First-principles data

According to HSEsol, ordered CdBr₀.₇₅Cl₁.₂₅ in No. 164 has an average volume per atom of 28 A^3/atom.
At the r2SCAN with spin-orbit coupling level, TlGeI2Cl in Pc shows a CBM Rashba splitting parameter calculated with r²SCAN of 1.22 eV Å, a r²SCAN single-axis weight of the spin polarisation at the bottom of the conduction band of 99 %, a r²SCAN-calculated overall uniaxial share of spin polarisation at the conduction band edge of 97 % and a r2SCAN VBM valley splitting of 0.000 meV.
At the optB86b-vdW level, HgPbF₄ in No. 26 shows a calculated E_g of 2.0 eV.
According to r2SCAN meta-GGA, CuPd₂H₃ in No. 44 has a ΔE vs. competing phases of 57 meV atom⁻¹.
Experimentally, Ir2BaP2 (I4/mmm) has a volume of 19.58 Å³/atom (diffraction). At the DFT (PBE) level, Ir₂BaP₂ in No. 139 (compare: structure) shows a PBE-optimized volume of 20.19 A^3/atom and an energy of formation calculated with the PBE functional of -0.867 eV/atom.
According to r2SCAN+U, Mn₅SrO₆ in No. 5 has a ρ of 4.45 g/cm^3 and a ΔE vs. competing phases of 52 meV atom⁻¹.
At the DFT-LDA level, ordered PbTe₀.₅Se₀.₅ in No. 123 (remark: doubtful: the cell and its end members may not have kept one structure) shows a mixing enthalpy with respect to Fm3̄m PbSe and Fm3̄m PbTe of 34.37 meV atom⁻¹.
At the r2SCAN meta-GGA level, SrO₂C₂N₂ in No. 43 shows an average volume per atom of 15 A^3/atom.
When HfGeSe (P4/nmm) is measured, the density is 9.8 g/cm³ (tetragonal, X-ray density from lattice parameters). According to r2SCAN+rVV10, HfGeSe in No. 129 has a ρ of 9.81 g/cm^3, a ΔE vs. competing phases of -54 meV atom⁻¹, a cohesive energy per atom of 5.57 eV/atom and a DOS at E_F of 0.11 per eV per atom.
At the r2SCAN meta-GGA level, EuOHBr₂ in No. 59 (remark: the magnetic order is undecided) shows a net magnetic moment μ of 1.2 μB per atom.
According to rVV10, PtPdGe in No. 119 has an average volume per atom of 18 A^3/atom.
Experiment gives SrS (Fm-3m) a zone-centre TO phonon of 194 cm⁻¹ (NaCl type). At the DFT (PBEsol) level, NaCl-type SrS (remark: without LO-TO splitting) shows a highest-frequency Γ mode without LO–TO splitting of 186 cm⁻¹.
According to DFT (PBE), Li5B6C6 in P-31m has a shear modulus G of 89 GPa and a modulus of elasticity of 219 GPa.
At the RPBE level, alpha-Pt₂Si shows a frequency of the lowest Γ-point optical mode (negative values denote imaginary frequencies) of 125.4 cm⁻¹.
At the r2SCAN+rVV10 level, Bi₂Cu₃Rb₃ in No. 166 shows an average volume per atom of 31 A^3/atom.
According to r2SCAN+rVV10, PdSBr₂ in No. 2 has a ρ of 4.98 g/cm^3, a ΔE vs. competing phases of 28 meV atom⁻¹ and a cohesive energy per atom of 2.92 eV/atom.
At the r2SCAN meta-GGA level, Cs4Cd3 in P63/m shows an average volume per atom of 72 A^3/atom.
According to DFT (PBE), rock-salt ZrN in No. 225 (at a pressure of 8 GPa) has a density of electronic states g(E) within roughly 0.2 eV on either side of the Fermi level of 0.323 states/eV per atom and an average band velocity magnitude at E_F of 10.47 10⁵ m/s.
Experimentally, As2S3 (P21/c) has a volume of 23.14 Å³/atom (diffraction). At the vdW-DF-cx level, As₂S₃ in No. 161 shows an average volume per atom of 25 A^3/atom.
At the DFT (PBEsol) level, Al₂GaAs₃ in No. 119 (using the GaAl₂P₃ cell parameters) shows an avg. NN distance r_NN of 2.364 Å and a ⟨d_NN⟩ (As site, 4-fold coordination) of 2.365 Å.
According to r2SCAN+rVV10, OsLa₆NaI₁₂ in No. 148 has a heat of formation of -1.6 eV/atom.
Experimentally, unstrained Sb (rhombohedral beta-antimony, R-3m) has a highest zone-centre phonon of 150.1 cm⁻¹ (Raman microscopy). According to SevenNet-0 (machine-learned potential), rhombohedral Sb (ε_biax = -1% in the (0001) plane) (remark: without LO-TO splitting) has a highest-frequency Γ mode without LO–TO splitting of 140 cm⁻¹.
According to DFT (PBEsol), CuKTe in No. 129 has a frequency of the lowest Γ-point optical mode (negative values denote imaginary frequencies) of -37.85 cm⁻¹.
According to r2SCAN meta-GGA, Li₃P₇ in No. 160 has a ρ of 1.88 g/cm^3, a ΔE vs. competing phases of 60 meV atom⁻¹ and a cohesive energy per atom of 3.21 eV/atom.